First-principles data

formula & symmetry & system & theory & mean linear expansion coefficient α at room temperature [×10⁻⁶ K⁻¹] & average Grüneisen parameter at room temperature & molar heat capacity at constant pressure and 300 K [J/(mol K)] & entropy at 298.15 K [J/(mol K)] & measured \\
\hline
B1 CsI & - & - & PBEsol & 40.51 & 1.656 & 52.64 & 126.18 & CsI (B2, Pm-3m): standard entropy = 123.1 J/(mol K) (298.15 K); CsI (CsCl type, Pm-3m): heat capacity = 52.8 J/(mol K); CsI (Pm-3m): linear thermal expansion coefficient = 48.3 10⁻⁶/K, Grüneisen parameter = 2 (expansion) \\
rocksalt CaO & No. 225 & - & PBEsol & 11.82 & 1.600 & 42.86 & 40.08 & linear thermal expansion coefficient = 13.1 10⁻⁶/K (ceramic, mean up to the upper temperature), Grüneisen parameter = 1.35 (300 K), heat capacity = 42 J/(mol K) (298.15 K, evaluated compilation), standard entropy = 9.5 cal/(mol K) (298 K, heat capacity measurements) \\
chalcopyrite InAgTe$_{2}$ & - & - & PBEsol & 5.461 & 0.597 & 97.56 & 189.40 & linear thermal expansion coefficient = 5.5 10⁻⁶/K \\
diamond-cubic Ge & Fd-3m & at 4.5 GPa & PBEsol & 3.861 & 0.581 & 22.93 & 31.49 & Ge (Fd-3m) at ambient pressure: Grüneisen parameter = 0.8 (thermal Grüneisen parameter), heat capacity = 22.4 J/(mol K) (273 K); Ge (diamond cubic, Fd-3m) at ambient pressure: linear thermal expansion coefficient = 5.7 10⁻⁶/K (298 K), standard entropy = 7.432 cal/(mol K) (298.15 K) \\